## BaCe2MnS5 in I4/mcm, #140
HSE results
computed VBM–CBM gap: 2.14 eV

## CeVO4 in P2_1/c, #14
HSE results
computed VBM–CBM gap: 0.57 eV
experiment: CeVO4 (I41/amd): band gap 1.8 eV (powder, diffuse reflectance)

## anatase TiO2 in I41/amd
r²SCAN0 results
computed VBM–CBM gap: 4.79 eV
experiment: band gap 3.21 eV (anatase, powder, UV-vis diffuse reflectance)

## Sr2Co2P2N in C2/m, #12
HSE results
computed VBM–CBM gap: 0.00 eV

## C20H16Cl4Cu4P4 in P-1, #2
HSE06+D3(BJ) results
computed VBM–CBM gap: 2.58 eV

## Na2CaNiF6 in P21/c
r²SCAN+U results
computed VBM–CBM gap: 5.49 eV

## Cd6S5Se in P-3m1, #164
HSE results
computed VBM–CBM gap: 0.71 eV

## Nb2Mo2CN3 in P3m1
HSE results
computed VBM–CBM gap: 0.00 eV